Simulation summary

HSE predicts that kesterite AgCuZnSnSe4 has a calculated minimum vertical band gap of 0.778 eV. Experimentally, AgCuZnSnSe4 (alloy, I-4) has a band gap of 1.12 eV (film). HSE gives SrCaNCl [P-6m2] a calculated minimum vertical band gap of 3.342 eV. HSE gives BaSbAsO6 [P312, no. 149] (under 4 GPa) a calculated minimum vertical band gap of 5.424 eV. rVV10 predicts that C6H4Br2O2S [Pc, no. 7] ((001)-plane biaxial strain: +2%) has a calculated minimum vertical band gap of 2.792 eV. r2SCAN-L predicts that the (010) facet of barium magnesium tetrafluoride (BaMgF4) [Cmcm, no. 63] (film thickness 14.4 Å) has a calculated minimum vertical band gap of 7.039 eV. Experiment gives bulk BaMgF4 (Cmc21) an optical gap of 9.5 eV (absorption onset from transmission and excitation spectra). WC predicts that Na2CaSiSe4 [I-42m] has a calculated minimum vertical band gap of 2.507 eV. TASK predicts that SiGe5N8 [Pm, no. 6] has a calculated minimum vertical band gap of 3.963 eV. rev-vdW-DF2 gives MoW3O12 [Pm, no. 6] ((001)-plane biaxial strain: +1.6%) a calculated minimum vertical band gap of 0.947 eV. r2SCANh predicts that C6H6AlIO2 [P-1, no. 2] (under 2 GPa) has a calculated minimum vertical band gap of 3.830 eV. N12-SX predicts that Zr2TiS4Se2 [P3m1, no. 156] (uniaxial strain ε = +3% along [11-20]) has a calculated minimum vertical band gap of 0.705 eV. GW (G₀W₀@PBEsol) gives Ag2HfI6 [R-3] (on the lattice of Na2HfI6) a calculated minimum vertical band gap of 2.709 eV. mBEEF predicts that Mg3HfTi2N6 [C2/m, no. 12] has a calculated minimum vertical band gap of 1.720 eV.